Simulation summary

VSn2SSe5 [Cm, monoclinic], freestanding sheet, 2 layers
functional: r2SCAN+rVV10
cleavage energy Ecl: 0.3 J m-2

KSr3BiO6 [C2/c]
functional: r2SCAN meta-GGA
volume: 16 Å^3/atom

KPd3Pb2 [P6/mmm, hexagonal]
functional: r2SCAN meta-GGA
ΔEf: -0.3 eV/atom

hcp Ag [P6_3/mmc, hexagonal]
functional: r2SCAN meta-GGA
remark: without LO-TO splitting
highest Γ-point phonon frequency: 167 1/cm

Cu2HfI6 [C2, monoclinic]
functional: r2SCAN+rVV10
volume: 33 Å^3/atom

LaThAl2 [Pmmn]
functional: r2SCAN meta-GGA
theoretical density: 6.23 g/cm^3
E_compound − E_competing phases: 39 meV atom⁻¹
E_coh per atom: 4.65 eV/atom
DOS(EF): 0.73 per eV per atom

vacancy-ordered double perovskite Cs2TeBr6 [Fm-3m]
functional: HSE06@PBE
computed bandgap energy: 2.7 eV
experiment: optical gap 1.9 eV (powder, absorption edge)

Cs2TcNCl5 [I4mm, tetragonal]
functional: r2SCAN+rVV10
net spin moment: 0.0 μB/atom

AlMoO3 [R-3, rhombohedral]
functional: HSE06 hybrid DFT
largest local moment: 1.30 μB
magnetic polarization J: 0.00 T

alpha-BaTi(PO4)2
functional: HSE06 hybrid DFT
computed minimum direct band gap: 4.55 eV

ZB GaAs, at 8 GPa
functional: GFN1-xTB (tight binding)
volume: 22 Å^3/atom
experiment: GaAs (F-43m) at ambient pressure: volume 22.59 Å³/atom (diffraction)

GaAlP2 [R3m, rhombohedral]
functional: r2SCAN meta-GGA
ΔEf: -0.6 eV/atom

BiTh2O2 [I4/mmm]
functional: HSE06 hybrid DFT
ΔEf: -2.7 eV/atom

NaLiBi2Te4 [R-3m, rhombohedral]
functional: HSE06 hybrid DFT
computed bandgap energy: 1.6 eV

ThMnCo4 [F-43m, cubic]
functional: r2SCAN meta-GGA
theoretical density: 9.99 g/cm^3
E_coh per atom: 4.74 eV/atom
DOS(EF): 1.37 per eV per atom

ZrTiNb2 [F-43m, cubic]
functional: r2SCAN meta-GGA
largest local moment: 1.14 μB
magnetic polarization J: 0.25 T
absolute spin polarisation at the Fermi level: 23 %
min(E_non-FM) − EFM: 62.2 meV per magnetic atom

CeTiGe [I4/mmm, tetragonal]
functional: r2SCAN meta-GGA
volume: 23 Å^3/atom

ReB2-type WB2(10-10) surface [P6_3/mmc, hexagonal]
functional: RPBE
Ead of N using RPBE: -1.31 eV
Ead of O using RPBE: -1.75 eV
nitrogen adsorption energy minus oxygen adsorption energy calculated with the RPBE functional: 0.44 eV

InAl3P4 [P-4m2, tetragonal]
functional: DFT (PBEsol)
lowest zone-center optical phonon frequency (negative if imaginary): 75.96 1/cm
mean κ_lat (T = 300 K): 27.89 W/(m·K)
lattice contribution to the thermal conductivity normal to the c axis at 300 K: 33.40 W/(m·K)
lattice thermal conductivity κL along c at 300 K: 16.87 W/(m·K)
mean κ_lat of the monoisotopic crystal at T = 300 K: 27.93 W/(m·K)

NaGaH3 [P21/c]
functional: r2SCAN meta-GGA
net spin moment: 0.0 μB/atom

MgCuAs [Pnma, orthorhombic]
functional: HSE06 hybrid DFT
computed bandgap energy: 0.1 eV

ScNiSi3 [Cmmm, orthorhombic]
functional: r2SCAN meta-GGA
width of the energy window where the principal components of Re ε differ in sign: 0.00 eV
metric chroma (C*): 0.00
lightness L*: 77
a* (+ red, − green): 0.00
b* value: 0.00
plasma energy (minimum over polarisation directions): 2.58 eV

K2OsNbO6 [Fm-3m]
functional: r2SCAN meta-GGA
theoretical density: 6.20 g/cm^3
E_compound − E_competing phases: -2 meV atom⁻¹
E_coh per atom: 5.46 eV/atom

ThOTe [P4/nmm, tetragonal]
functional: r2SCAN meta-GGA
optical dielectric constant: 9.76

NaOH [P4/nmm, tetragonal]
functional: rev-vdW-DF2
theoretical density: 2.01 g/cm^3
E_compound − E_competing phases: 25 meV atom⁻¹
experiment: NaOH (Cmcm): density 2.03 g/cm³

Na2CuMgF7 [Imma]
functional: r2SCAN meta-GGA
ΔEf: -2.8 eV/atom

K3VO4 [I-42m, tetragonal]
functional: the Bethe-Salpeter equation (on r2SCAN's bands)
Eb^BSE (lowest singlet exciton): 3.010 eV
first bright exciton energy above S1: 422 meV
energy of the first non-dark singlet exciton relative to the lowest singlet: 169 meV
exciton singlet–triplet splitting: 263.8 meV

vacancy-ordered double perovskite Cs2PtBr6 [Fm-3m, cubic]
functional: rev-vdW-DF2
theoretical density: 5.21 g/cm^3
E_compound − E_competing phases: -131 meV atom⁻¹

CaAg4SnTe4 [P4mm, tetragonal]
functional: HSEsol
net spin moment: 0.0 μB/atom

inverse perovskite Sr3NSb, on the lattice of Sr3NBi
functional: WC
computed bandgap energy: 0.2 eV
experiment: unstrained Sr3NSb (Pm-3m): band gap 1.15 eV (powder, diffuse reflectance)

Re3BC [P-3m1, trigonal]
functional: r2SCAN meta-GGA
theoretical density: 17.40 g/cm^3
E_compound − E_competing phases: -4 meV atom⁻¹
E_coh per atom: 7.49 eV/atom
DOS(EF): 0.23 per eV per atom

ScBeGe [P63/mmc]
functional: r2SCAN meta-GGA
theoretical density: 4.50 g/cm^3
E_coh per atom: 4.55 eV/atom
DOS(EF): 0.42 per eV per atom